{"formula": "cubic cadmium titanium oxide Cd2TiO4", "sg": "Fd-3m, cubic", "xc": "a hybrid's calculation of manganese's light (HSE06 ΔSCF on r²SCAN+U's structure, scaled to measurement)", "energy of Mn²⁺'s emission [eV]": 1.78}
{"formula": "orthorhombic magnesium zinc tungsten nitride Mg2ZnWN4", "sg": "Pmn21, orthorhombic", "xc": "a hybrid's calculation of manganese's light (HSE06 ΔSCF on r²SCAN+U's structure, scaled to measurement)", "energy of Mn²⁺'s emission [eV]": 2.03}
{"formula": "rhombohedral lead cadmium iodide Pb3CdI8", "sg": "R-3m, rhombohedral", "xc": "a hybrid's calculation of manganese's light (HSE06 ΔSCF on r²SCAN+U's structure, scaled to measurement)", "energy of Mn²⁺'s emission [eV]": 1.86}